Q: What unit-cell volume has been measured for NpCo2 (Fd-3m, Z = 8, diffraction)?
A: 349.4 Å³, or 14.56 Å³ per atom.

Q: What unit-cell volume has been measured for C (2H graphite, P63/mmc, 4 atoms per cell, X-ray powder diffraction)?
A: 35.53 Å³, or 8.88 Å³ per atom.

Task: give the experimental result for DyCrO3 (Pnma, Z = 4, powder, X-ray diffraction).
Answer: unit-cell volume 218.1 Å³, or 10.91 Å³ per atom

Task: give the experimental result for BiFeO3 (R3c, hexagonal axes, 30 atoms per cell, ceramic, phase in multiphase sample milled 5 h and sintered at 850 °C, XRD Rietveld refinement).
Answer: unit-cell volume 374.4 Å³, or 12.48 Å³ per atom

Q: What unit-cell volume has been measured for MgCoH16Cl4O8 (P-1, 30 atoms per cell, diffraction)?
A: 325.3 Å³, or 10.84 Å³ per atom.

Task: give the experimental result for Ni5As2 (hexagonal, P63cm, 42 atoms per cell).
Answer: unit-cell volume 499.8 Å³, or 11.90 Å³ per atom

Task: give the experimental result for YbNi2Sn (MnCu2Al type, Fm-3m, 16 atoms per cell).
Answer: unit-cell volume 256.7 Å³, or 16.04 Å³ per atom

Task: give the experimental result for Cr2N (P-31m, Z = 3).
Answer: unit-cell volume 86.56 Å³, or 9.62 Å³ per atom

Task: give the experimental result for N2H9CuC5O5 (P-1, 44 atoms per cell, 120 K, diffraction).
Answer: unit-cell volume 403.8 Å³, or 9.18 Å³ per atom

Task: give the experimental result for Cu3Au (Pm-3m, 4 atoms per cell, diffraction).
Answer: unit-cell volume 52.31 Å³, or 13.08 Å³ per atom

Q: What unit-cell volume has been measured for Mg12Nd (bct, I4/mmm, 26 atoms per cell, beta precipitate in Mg-Nd alloy)?
A: 629.1 Å³, or 24.20 Å³ per atom.

Q: What unit-cell volume has been measured for HfC (fcc, Fm-3m, 8 atoms per cell)?
A: 100.5 Å³, or 12.57 Å³ per atom.